| Compound | Space group | Case | observed | Functional | Remark | Result |
|---|---|---|---|---|---|---|
| CaMg5Rh2 | Immm | - | - | r²SCAN | - | spectral reflectance R(λ) at 450 nm 53 %; spectral reflectance R(λ) at 550 nm 63 %; spectral reflectance R(λ) at 633 nm 68 %; spectral reflectance R(λ) at 650 nm 68 % |
| K3Pa2NpSe6 | C2/m | - | - | r2SCAN+rVV10 | - | ΔH_f -1.64 eV atom⁻¹ |
| MnP3O9 | P212121 | - | - | r2SCAN+U | - | energy above the hull (EAH) 9 meV atom⁻¹; theoretical density 3.17 g/cm3 |
| BaCa2Au2 | Cmc21 | - | - | r²SCAN | - | interband part of Im ε(ω) at a photon energy of 0.5 eV 71; interband part of Im ε(ω) at a photon energy of 0.75 eV 51; interband part of Im ε(ω) at a photon energy of 1 eV 36; interband part of Im ε(ω) at a photon energy of 1.25 eV 26; interband part of Im ε(ω) at a photon energy of 1.5 eV 18; interband part of Im ε(ω) at a photon energy of 2 eV 8.0 |
| Sc3CoC4 on InAlAs2(110) | - | - | - | r²SCAN | - | interfacial energy 0.33 J/m2 |
| MnHfF6 | Fm-3m | point defect Hf_Mn^{×}, 32 atoms per supercell | - | r²SCAN | - | cell spin magnetic moment 17 Bohr magnetons; highest spin magnetic moment among all atomic sites 4.441 Bohr magnetons |
| Cu2NiSn | P4/mmm | - | Cu2NiSn (Fm-3m): volume 13.26 Å³/atom (diffraction) | HISS | - | cell volume per atom 13.6 Å^3/atom |
| LiCu3Ti2O6 | C2/m | - | - | an optimally tuned hybrid (PBE-based) | - | tuned percentage of short-range HF exchange 23.9 %; spread of the Wannier function used for tuning 1.18 Å² |
| Li3HoSb2 | P-3m1 | C on Sb's site, in the growth that favours it most | - | r2SCAN with HSE06 band edges | - | ΔH_f (E_F = E_VBM + E_g/2) 1.71 eV |
| CaSc2TiO6 | R3 | point defect Nb_Ti | - | r2SCAN with HSE06 band edges | further charges may be stable | (0/+1) charge transition level above the VBM 4.25 eV |
| Ag2SrSnCl6 | R3 | - | - | LDA | - | cell volume per atom 25.1 Å^3/atom |
| MoO2(101) [P42/mnm]/Ta2O5(100) [C2/c] stack | - | - | - | r2SCAN+rVV10 | - | minimum distance across the interface d_min 2.07 Å; interface dipole barrier -1.87 eV |
| As2Te2Se | P21/c | - | - | HSE | - | computed smallest direct gap 1.15 eV |
| NbWIr2 | Pmmm | - | - | r²SCAN | - | abs. cross section per particle volume (small sphere in water, 400–700 nm) 8.5 μm²/μm³; abs. cross section per particle volume (small sphere in water, 700–1350 nm) 5.8 μm²/μm³ |
| RbTbMo2O8 | P-3m1 | - | - | r2SCAN shifted to the HSE06 gap | - | refractive index perpendicular to the c axis at 589 nm 1.80; index of refraction along c at a wavelength of 589 nm 1.84 |
| V2MoCo9 | R3m | - | - | r²SCAN | - | V_zz(Mo) -1.85 ×10²¹ V/m²; EFG asymmetry parameter η at the Mo site 0.00; abs(C_Q) for Mo 0.987 MHz; highest-frequency Mo NQR line 0.296 MHz |
| Ag2HfF6 | P-62m | hole-type charge carriers | - | r2SCAN + SOC | The holes are so heavy that they may hop rather than move in bands, which the calculation assumes | peak relaxation-time-normalized power factor at 300 K 8.4 ×10¹⁰ W/(m K² s); peak relaxation-time-normalized power factor at 600 K 10 ×10¹⁰ W/(m K² s); peak relaxation-time-normalized power factor at 900 K 9.9 ×10¹⁰ W/(m K² s) |
| Hf3Zr3VBi2 | P-62m | - | - | r²SCAN | - | DOS at E_F with SOC 0.45 per eV per atom |
| ScTi2N (100) | Cmmm | ScTi2N-terminated, with ScTi2N beneath | - | r²SCAN | - | surface energy σ 1.66 J/m2 |
| GdPt | Pnma | - | - | r²SCAN | - | number of electrons in occupied 5d states per Gd atom 2.0; band center ε_5d − E_F of occupied Gd states -2.80 eV; number of electrons in occupied 4f states per Gd atom 7.1; band center ε_4f − E_F of occupied Gd states -5.32 eV; number of electrons in occupied 5d states per Pt atom 9.0; band center ε_5d − E_F of occupied Pt states -3.41 eV |
| Ba2Au3InSb4 | P-4m2 | - | - | r2SCAN+rVV10 | - | plasma frequency ω_p 4.44 eV; rms electron group velocity at E_F 8.57 ×10⁵ m/s; ρλ 23.1 ×10⁻¹⁶ Ω m²; lowest Drude plasma frequency 1.27 eV; ħω_p (max) 5.36 eV; resistivity–mean free path product along the best axis 16.2 ×10⁻¹⁶ Ω m² |
| ScZrNi4In2 | P-6m2 | - | - | r²SCAN | metallic, and in good metals electrons carry most of the heat | bulk-to-shear modulus ratio 2.75; longitudinal acoustic velocity 5.05 km s⁻¹; transverse wave speed c_T 2.50 km s⁻¹; average elastic wave velocity v_m 2.81 km s⁻¹; characteristic Debye temperature Θ 332 K; glass limit of κ_lat 0.89 W/(m K) |
| RbMg4P2As | P4/mmm | uniaxially strained by +1.2% along [100] | - | LDA | without LO-TO splitting | highest phonon wavenumber at q = 0 (without LO–TO splitting) 357 cm⁻¹ |
| ScSbTe3 | R3m | - | - | HSE06+D3 | - | computed smallest direct gap 0.76 eV; theoretical density 6.31 g/cm3; energy relative to the most stable decomposition products 13 meV atom⁻¹ |
| BaSn2S3 | P21/m | - | - | r2SCAN + SOC | - | undoped electrical conductivity over relaxation time along the best-conducting direction at 900 K 0.00082 ×10¹⁸ per Ω m s; second-largest eigenvalue of the σ/τ tensor at zero doping and 900 K 0.00034 ×10¹⁸ per Ω m s; undoped electrical conductivity over relaxation time along the third principal axis at 900 K 0.00020 ×10¹⁸ per Ω m s |
| Ni12Al3Sn | P4/mmm | - | - | r²SCAN | - | number of electrons in occupied 3d states per Ni atom 8.9; band center ε_3d − E_F of occupied Ni states -2.00 eV; number of electrons in occupied 3p states per Al atom 2.4; band center ε_3p − E_F of occupied Al states -4.33 eV; number of electrons in occupied 5s states per Sn atom 1.5; band center ε_5s − E_F of occupied Sn states -8.57 eV |
| Ti13Co8Al9 | R3m | - | - | r²SCAN | - | mean Bader basin volume V_Bader of Ti 11.1 Å^3; mean Bader basin volume V_Bader of Co 23.5 Å^3; mean Bader basin volume V_Bader of Al 10.1 Å^3 |
| CsSn5Cl11 | C2/m | - | - | r2SCAN+rVV10 | - | Sn–Cl nearest-neighbor distance 2.60 Å; Cs–Cl nearest-neighbor distance 3.51 Å |
| FeCo4Al3 | P4/mmm | u: 3.2, j: 0.4, double counting: fixed, bands: r2scan, kelvin: 600 | - | r2SCAN+DMFT at 600 K with U = 3.2 eV, J = 0.4 eV and a fixed double counting | - | smaller of the magnetic-ion shares of the valence and conduction band edge states in DMFT, taken as 0 when no gap exists or a wide band sets it 0.00 % |
| Ga6AlPSb6 | Imm2 | -3% biaxial strain in the (001) plane | - | GGA-PBEsol | doubtful: the gap is so narrow that the bands may be inverted | hole eff. mass (directional harmonic avg.) 0.166 m_e |
| BaGe4O9 | P321 | point defect Vac_Ge, 6g site at (0.15, 0.66, 0.59), under growth conditions most favorable to the defect | - | r2SCAN with HSE06 band edges | The perfect crystal gains by a distortion that a defect or a carrier set off in another calculation, so it is probably unstable at 0 K, and these numbers are for the undistorted form | energy of formation for net charge -3 with the electron chemical potential at the VBM 14.49 eV; energy of formation for net charge -4 with the electron chemical potential at the VBM 18.18 eV |
| Ba2AgAuAs2 | P-6m2 | - | - | r2SCAN+rVV10 | - | modulus of rigidity 35.1 GPa; modulus of elasticity 87.4 GPa; ν 0.25; theoretical density 7.44 g/cm3; B 55.2 GPa; universal elastic anisotropy (A_U) 0.22 |